Computed values

Compound	Space group	System	Theory	Remark	Calculated direct band gap [eV]	experimental value
epsilon-FeSi	P213	-3% uniaxial strain along [111]	HSEsol	doubtful: the step to a band edge, which was taken from another method's bands, may not hold here	1.290	unstrained FeSi (P213): smallest direct gap 0.08 eV (single crystal, 4.2 K, infrared reflectivity and THz spectroscopy)
half-Heusler titanium cobalt antimonide	-	biaxial ε_∥ = +1.2%, (001) plane	WC	-	1.737	-